First-principles data

Formula; Space group; System; Method; Volume [Å3/atom]; observed
monoclinic C₄H₇I₂NS₂; #9; +1.6% uniaxial strain parallel to [010]; r2SCAN meta-GGA; 16.0; unstrained C4H7I2NS2 (Cc): volume = 15.58 Å³/atom (293 K, diffraction)
Sr3Cu2Ga4; C2/m; -; r2SCAN meta-GGA; 24.5; -
L21 TaCo₂Al; -; +1% (001) biaxial strain; DFT (PBEsol); 13.0; -
hexagonal ZrMnGe; #189; -; r2SCAN meta-GGA; 17.2; -
Sc4PAs3; Cmmm; -3% uniaxial strain along [010]; r²SCAN+SOC; 19.7; -
cubic Ta₃In; #223; at a pressure of 6 GPa; HSE06 hybrid DFT; 18.0; -
trigonal Sr₂NH (strontium nitride hydride); #164; -; PET-MAD-S 1.6 (machine-learned potential); 19.9; -
tetragonal KNbN₂; #122; -; SCAN; 18.1; -